PbMg4Se5 (space group Imm2, orthorhombic) | LDA | atomic volume 27.8 A^3/atom
CsNaHfF6 (space group P-31c) | HSE06 | calculated band-gap energy 8.96 eV
NbFe4In (space group F-43m) | r2SCAN | mean net atomic charge of Nb from Bader analysis 0.90 e | mean net atomic charge of Fe from Bader analysis -0.25 e | mean net atomic charge of In from Bader analysis 0.11 e
La3BiSe2 (space group P-3m1, trigonal) | HSE06 | calculated Eg (with SOC) 0.00 eV
dicobalt carbide (Co2C) (space group Pnnm, orthorhombic), +2.4% uniaxial strain along [100] | r2SCAN | average DOS within approximately ±0.2 eV of the Fermi level 0.958 states/eV per atom | ΔE vs. the undeformed cell 3.554 meV atom⁻¹ | uniaxial stress σ (positive in tension) 5.331 GPa
Im-3m Nb(110) on Cm ScAl3N4(010) [wurtzite (11-20)] | r2SCAN+rVV10 (remark: this method failed a lab check: work of separation) | work of separation 2.42 J m⁻²
Ti6CN (space group C2/m, monoclinic) | r2SCAN | C-site Vzz 0.53 ×10²¹ V/m² | C quadrupolar asymmetry parameter ηQ 0.42 | N-site Vzz 0.69 ×10²¹ V/m² | N quadrupolar asymmetry parameter ηQ 0.99 | N NQCC (absolute value) 0.343 MHz | max. NQR freq. (N) 0.342 MHz
Ba2BiNiO6 (space group Fm-3m, cubic) | r2SCAN+U | distance between the nearest nickel and oxygen atoms 2.01 Å | distance between the nearest bismuth and oxygen atoms 2.10 Å | distance between the nearest barium and oxygen atoms 2.90 Å
CuScSnS3 (space group Pnma, orthorhombic) | r2SCAN | energy separation ΔE to the next valence band 0.00 eV
Mo2PtNi (space group I4/mmm, tetragonal) | PBEsol | room-temperature resistivity 20.0 μΩ·cm
Y2PdPtAl4 (space group Amm2) | r2SCAN (remark: metallic, and in good metals electrons carry most of the heat) | Pugh's ratio B/G 1.71 | longitudinal wave velocity 5.25 km s⁻¹ | speed of sound (transverse waves) 3.00 km s⁻¹ | Debye sound velocity vD 3.34 km s⁻¹ | θD 372 K | minimum lattice thermal conductivity 0.88 W/(m K)
ε-Bi2O3 (space group Pccn) | HSE06 | calculated band-gap energy 3.28 eV [lab value: Bi2O3 (P21/c): band gap = 2.8 eV (approximate)]
Sr2CuWO6 (space group I4/m), (100) surface, 5.4 Å film | PBEsol | net magnetization 0.10 μ_B/atom
lithium tantalate (LiTaO3), neutral oxygen vacancy (V_O), rhombohedral, neutral charge state | RPA+ on HSE06's orbitals (remark: this method missed its lab check) | formation energy referenced to half an isolated O2 molecule 6.95 eV
TlErS2(0001)/Ag3AsS4(010) junction | r2SCAN+rVV10 with HSE06 band edges (remark: 4f levels left out) | ΔEv (TlErS2 relative to Ag3AsS4) 1.32 eV | ΔEc (TlErS2 relative to Ag3AsS4) 1.55 eV
LaCuW2O8(010) surface (space group P-1, triclinic), O-terminated, with O beneath, from the bulk band edges | r2SCAN | surface electron affinity χ 3.99 eV
K2Nd(NO3)5·2H2O (space group Fdd2, orthorhombic) | HSE06 (remark: 4f levels left out) | calculated band-gap energy 5.60 eV
La2NiAl4Ge2 (space group I4/mmm), Sr substituting for La, 1 in 8 | PBEsol (remark: doubtful: it relaxed to a cell whose proportions differ from the given one's by over 8%) | energy of substitution 0.69 eV
Cu2HgSnSeS3 (space group Cm, monoclinic), aluminum on the tin site (Al_Sn) | HSE06 | (0/-) level relative to the valence band maximum 0.05 eV | (0/-) level's depth below the conduction band minimum 0.57 eV
LaScO3/SrZrO3 on LaScO3(001) | a dielectric-dependent hybrid + SOC (remark: this method failed a lab check: barrier for electrons) | ΔEc (SrZrO3 relative to LaScO3) -0.803 eV
NiRh2Al3 (space group P4/mmm) | r2SCAN | enthalpy of formation -0.98 eV/atom
antiperovskite La3AlN (space group Pm-3m) | r2SCAN | enthalpy of formation -0.88 eV/atom
ordered Na1.5Li0.5PuTe3 (space group C2/m, monoclinic) | r2SCAN+rVV10 | Pu spin moment magnitude (with SOC) 4.30 μB
K2PdCl4(001) covered by KI(100) | r2SCAN+rVV10 | work of separation 0.184 J m⁻² | shortest nearest-neighbor distance across the interface 3.23 Å | interface dipole (ID) 2.47 eV
L12 Fe3Ge(211) surface | r2SCAN | E_vac − EF 4.46 eV
D019 yttrium trialuminide | revTPSS | enthalpy of formation -0.45 eV/atom [lab value: formation enthalpy = -186 kJ/mol, or -0.481 eV per atom (at 298 K, by high-temperature Calvet calorimetry)]
interface between Ru(0001) and calcite-structured MgCO3(10−14) | r2SCAN+rVV10 with HSE06 band edges | electron injection barrier 2.82 eV
Ra2PdO4 (space group I4/mmm, tetragonal) | r2SCAN | spectral width of the hyperbolic regime 0.62 eV | mean ε2 over 800–2500 nm (interband only, no Drude term) 2.8
Sr9O7 (space group R-3m) | r2SCAN+rVV10 | atomic volume 20.5 A^3/atom
BaCuScTeSe2 (space group Cmcm, orthorhombic) | r2SCAN+rVV10 shifted to the HSE06 gap | calculated absorption threshold measured from the band-gap energy 0.97 eV | photon energy hν at the 10 per micron onset of direct absorption 2.42 eV | direct-transition absorption coefficient α(589 nm) 2.0 per μm | ideal solar cell efficiency η (thickness L = 0.5 μm, direct absorption) 17.2 %
Rb2K3BaBr6 (space group C2/m, monoclinic) | r2SCAN+rVV10 | atomic volume 37.2 A^3/atom
olivine-type Mg2SiS4 | r2SCAN | dimensionless Fröhlich coupling strength for electrons 1.29 | polaronic binding energy of a conduction electron 62 meV | electron polaron mass 0.60 m₀ | dimensionless Fröhlich hole–phonon coupling constant 1.88 | polaron binding energy Ep (holes) 91 meV | polaron-renormalised hole mass 1.5 m₀